[r2SCAN+U] NiCrO4 (#63): volume V at T = 300 K = 11.69 Å3/atom, density ρ at T = 300 K = 4.14 g/cm³, B_static = 79 GPa, bulk modulus B at 0 K = 77 GPa; vs lab value: volume = 11.51 Å³/atom (diffraction)